At the r2SCANh level, C12H8AuN5O3 (C2) (-1.5% biaxial strain in the (001) plane) shows a calculated band gap of 2.14 eV.

At the HISS level, In3Ga4Sb7 (R3m) shows a calculated band gap of 0.42 eV.

According to HSE06, cubic BeWO$_{4}$ (F$\bar{4}$3m, No. 216) has a calculated band gap of 6.31 eV.

At the r2SCAN+U level, HoCrO4 (I41/a) (remark: 4f levels left out) shows a calculated band gap of 0.50 eV.

At the HSE12s+SOC level, trigonal Hf$_{2}$TiTe$_{6}$ (P$\bar{3}$m1, No. 164) shows a calculated band gap of 0.00 eV.

At the HSE06 level, KCuTeS3 (Cmcm) shows a calculated band gap of 0.39 eV.

At the HSE06 level, orthorhombic ZrGeO$_{4}$ (Cmmm, No. 65) (biaxial ε$_{∥}$ = -0.75%, (001) plane) shows a calculated band gap of 3.16 eV.

At the HSE12s level, Ta2Ru2CN3 (Pmm2) shows a calculated band gap of 0.00 eV.

According to HSE06, monoclinic Gd$_{2}$MoO$_{6}$ has a calculated band gap of 3.46 eV. When it is measured, the band gap is 3.28 eV (powder, absorption edge from reflection spectrum).

At the HSE06 level, tetragonal CsHBr$_{2}$ (I4/mcm, No. 140) shows a calculated band gap of 5.83 eV.

According to DD-r2SCANH with spin-orbit coupling, orthorhombic LiGaSe$_{2}$ has a calculated band gap of 3.75 eV. In the lab, it shows a band gap of 3.57 eV.

According to HSE06, monoclinic SrGdF$_{5}$ (C2/c, No. 15) has a calculated band gap of 9.27 eV.

At the HSE06 level, rhombohedral Sr$_{9}$Ni$_{7}$O$_{21}$ (R$\bar{3}$c, No. 167) shows a calculated band gap of 2.66 eV.

At the OFR2 level, trigonal In$_{6}$N$_{3}$PAs$_{2}$ (P31m, No. 157) (P = 4 GPa) shows a calculated band gap of 0.00 eV.

At the HSE06 level, hexagonal KAuTe (P6$_{3}$/mmc, No. 194) shows a calculated band gap of 0.00 eV.

At the LDA level, tetragonal V$_{2}$Cr$_{3}$ (I4/mmm, No. 139) shows a calculated band gap of 0.00 eV.